First-principles data

r2SCAN+rVV10 run on LaSb2 (space group Cmce, orthorhombic) finished: energy above the convex hull = 0.0 meV atom⁻¹, energy of cohesion = 4.32 eV per atom, electronic DOS g(EF) = 0.27 per eV per atom, bare Sommerfeld coefficient = 1.92 mJ/(mol K²), theoretical density = 6.90 g cm⁻³, spin-orbit-corrected formation energy per atom = -1.049 eV per atom; vs experimental value: formation enthalpy = -276 kJ/mol, or -0.954 eV/atom (300 K, direct-reaction isoperibol calorimetry)
r2SCAN+rVV10 run on Ni11Ge2Te4 (space group P4mm, tetragonal) finished: energy above the convex hull = 22 meV atom⁻¹, energy of cohesion = 4.46 eV per atom, electronic DOS g(EF) = 0.51 per eV per atom, bare Sommerfeld coefficient = 20.4 mJ/(mol K²), theoretical density = 8.45 g cm⁻³, spin-orbit-corrected formation energy per atom = -0.213 eV per atom
r²SCAN run on NbMnRuSn (space group F-43m, cubic) finished: energy above the convex hull = 83 meV atom⁻¹, energy of cohesion = 4.99 eV per atom, electronic DOS g(EF) = 0.53 per eV per atom, bare Sommerfeld coefficient = 5.00 mJ/(mol K²), theoretical density = 9.43 g cm⁻³, spin-orbit-corrected formation energy per atom = -0.182 eV per atom
r²SCAN run on GdCoSi2 (space group Cmcm, orthorhombic) finished: energy above the convex hull = 0.0 meV atom⁻¹, energy of cohesion = 5.24 eV per atom, electronic DOS g(EF) = 0.42 per eV per atom, bare Sommerfeld coefficient = 3.96 mJ/(mol K²), theoretical density = 6.92 g cm⁻³